Simulation summary

Compound, Space group, System, Theory, Remark, Result, experimental value
PbSiC2, P-4m2, -, PBE, doubtful, static dielectric constant ε_0 16.8, -
copper, Fm-3m, -, EAM (force field), -, polycrystalline longitudinal sound velocity 4.753 km s⁻¹; v_t (polycrystal) 2.317 km s⁻¹; Debye temperature from elastic wave velocities 340.3 K, "longitudinal speed of sound 4600 m/s (293 K), transverse speed of sound 2.27 km/s (approximate), Debye temperature 343 K (compiled low-temperature limit)"
AlZnCs3O4, C2, -, r2SCAN, -, atomic volume 21.0 Å³/atom, -
Hg2SrF6, Immm, "element: F, temperature: 800, vacancies: 0", "PET-MAD corrected by r2SCAN, by classical dynamics", -, "log₁₀ D*_F (800 K, perfect crystal, MD with DFT-corrected potential, value or upper limit) -5.34 cm²/s; log F-ion conductivity (or upper bound) of the defect-free crystal at 800 K -0.01 log₁₀ of S/cm", -